r²SCAN predicts that NaInSn2 (#19) has a shear modulus G of 20 GPa and a Young's modulus of 51 GPa.
r²SCAN gives CaCu2O2 (I41/amd) a shear modulus G of 31 GPa and a Young's modulus of 83 GPa.
r²SCAN gives Ni2RhIr (#8) a shear modulus G of 115 GPa, a Young's modulus of 296 GPa, a negative ratio of transverse to axial strain of 0.29, a density ρ of 13.8 g cm⁻³, a B of 227 GPa and an A_U of 0.96.
r²SCAN gives TiTa4Nb (#164) a shear modulus G of 48.6 GPa, a Young's modulus of 134 GPa, a negative ratio of transverse to axial strain of 0.37, a density ρ of 13.4 g cm⁻³, a B of 175 GPa and an A_U of 0.04.
r²SCAN gives Ti2WGe6 (#21) a shear modulus G of 114 GPa, a Young's modulus of 271 GPa, a negative ratio of transverse to axial strain of 0.19, a density ρ of 8.54 g cm⁻³, a B of 145 GPa and an A_U of 0.10.
r²SCAN predicts that NiB32As32 (#215) has a shear modulus G of 127 GPa and a Young's modulus of 294 GPa.
r²SCAN gives Cs2Li2TiO4 (P-1) a shear modulus G of 18.9 GPa, a Young's modulus of 49.1 GPa, a negative ratio of transverse to axial strain of 0.30, a density ρ of 4.24 g cm⁻³, a B of 37.6 GPa and an A_U of 2.0.
r²SCAN gives CaIr6Al12 (#166) a shear modulus G of 54.2 GPa, a Young's modulus of 142 GPa, a negative ratio of transverse to axial strain of 0.31, a density ρ of 7.88 g cm⁻³, a B of 127 GPa and an A_U of 0.56.
r²SCAN+rVV10 gives β-Mg3As2 (#164) a shear modulus G of 28 GPa and a Young's modulus of 72 GPa.
r²SCAN gives Ti2IrB2 (#127) a shear modulus G of 195 GPa, a Young's modulus of 468 GPa, a negative ratio of transverse to axial strain of 0.20, a density ρ of 9.29 g cm⁻³, a B of 259 GPa and an A_U of 0.14.
r²SCAN predicts that YbIn2S4 (Cccm) has a shear modulus G of 19.9 GPa, a Young's modulus of 51.6 GPa, a negative ratio of transverse to axial strain of 0.30, a density ρ of 5.28 g cm⁻³, a B of 40.4 GPa and an A_U of 1.5. Experiment gives YbIn2S4 (hexagonal) a density of 5.46 g/cm³ (single crystal, X-ray density).
r²SCAN gives B1 PbTe a shear modulus G of 26 GPa and a Young's modulus of 65 GPa. In experiments on PbTe (Fm-3m), the shear modulus is 21.1 GPa (300 K, ultrasonic pulse-echo) and the Young's modulus is 56.9 GPa.
r²SCAN gives Sc6O5N (#123) a shear modulus G of 124 GPa and a Young's modulus of 307 GPa.
r²SCAN gives MoZnSn4 (#140) a shear modulus G of 34.6 GPa, a Young's modulus of 91.1 GPa, a negative ratio of transverse to axial strain of 0.32, a density ρ of 7.95 g cm⁻³, a B of 81.8 GPa and an A_U of 2.2.
r²SCAN gives SrNi5As3 (#63) a shear modulus G of 56.5 GPa, a Young's modulus of 149 GPa, a negative ratio of transverse to axial strain of 0.31, a density ρ of 7.50 g cm⁻³, a B of 132 GPa and an A_U of 0.34.
r²SCAN+rVV10 gives CaAgBi (#186) a shear modulus G of 28 GPa and a Young's modulus of 72 GPa.
r²SCAN predicts that LaZn10Al2 (#69) has a shear modulus G of 53 GPa and a Young's modulus of 132 GPa.
r²SCAN predicts that Pt6HfO8 (Fm-3m) has a shear modulus G of 42 GPa and a Young's modulus of 118 GPa.
r²SCAN predicts that Cu2Ga2TeSe3 (C2) has a shear modulus G of 30.9 GPa, a Young's modulus of 80.1 GPa, a negative ratio of transverse to axial strain of 0.29, a density ρ of 5.66 g cm⁻³, a B of 65.0 GPa and an A_U of 0.76.
r²SCAN predicts that Ir2Al8Si (#12) has a shear modulus G of 83.5 GPa, a Young's modulus of 209 GPa, a negative ratio of transverse to axial strain of 0.25, a density ρ of 6.20 g cm⁻³, a B of 137 GPa and an A_U of 0.20.
r²SCAN gives Sr2MnZn2As2O2 (#139) a shear modulus G of 42.7 GPa, a Young's modulus of 107 GPa, a negative ratio of transverse to axial strain of 0.25, a density ρ of 5.67 g cm⁻³, a B of 68.1 GPa and an A_U of 0.58.
r²SCAN gives CsTl3(SeO3)2 (#147) a shear modulus G of 6.5 GPa, a Young's modulus of 18.1 GPa, a negative ratio of transverse to axial strain of 0.39, a density ρ of 6.42 g cm⁻³, a B of 25.9 GPa and an A_U of 1.1.
r²SCAN predicts that SrAgZn2Sn (Imm2) has a shear modulus G of 18.7 GPa, a Young's modulus of 50.5 GPa, a negative ratio of transverse to axial strain of 0.35, a density ρ of 6.48 g cm⁻³ and a B of 56.5 GPa.
r²SCAN predicts that YMnIrGe2 (#119) has a shear modulus G of 69.5 GPa, a Young's modulus of 177 GPa, a negative ratio of transverse to axial strain of 0.27, a density ρ of 9.14 g cm⁻³, a B of 131 GPa and an A_U of 0.02.
r²SCAN gives Hf4IrAg (#123) a shear modulus G of 59.1 GPa, a Young's modulus of 156 GPa, a negative ratio of transverse to axial strain of 0.32, a density ρ of 14.3 g cm⁻³, a B of 142 GPa and an A_U of 0.68.
r²SCAN gives Ba2Zn3GaSn4 (#115) a shear modulus G of 24.5 GPa, a Young's modulus of 63.1 GPa, a negative ratio of transverse to axial strain of 0.29, a density ρ of 6.49 g cm⁻³, a B of 49.5 GPa and an A_U of 1.7.
r²SCAN+rVV10 predicts that alpha-Sb2Te3 has a shear modulus G of 20 GPa and a Young's modulus of 50 GPa. When Sb2Te3 (R-3m) is measured, the shear modulus is 18 GPa (polycrystal, 300 K, resonant ultrasound) and the Young's modulus is 45 GPa (polycrystal, 300 K, resonant ultrasound).
r²SCAN+rVV10 predicts that ordered SiSe0.5S0.5 (#11) has a shear modulus G of 28 GPa and a Young's modulus of 68 GPa.
r²SCAN+rVV10 predicts that LaAgP2Se6 (#163) has a shear modulus G of 9.0 GPa, a Young's modulus of 23.9 GPa, a negative ratio of transverse to axial strain of 0.33, a density ρ of 4.80 g cm⁻³, a B of 20.9 GPa and an A_U of 2.0.
r²SCAN predicts that V6IrAs (#200) has a shear modulus G of 109 GPa, a Young's modulus of 282 GPa, a negative ratio of transverse to axial strain of 0.29, a density ρ of 8.91 g cm⁻³, a B of 225 GPa and an A_U of 0.16.
r²SCAN+U+rVV10 predicts that Cs3MnI5 (#140) has a shear modulus G of 6.8 GPa, a Young's modulus of 17.1 GPa, a negative ratio of transverse to axial strain of 0.25, a density ρ of 4.34 g cm⁻³, a B of 11.4 GPa and an A_U of 0.90.
r²SCAN predicts that Ba3B12Se2 (#139) has a shear modulus G of 54 GPa and a Young's modulus of 129 GPa.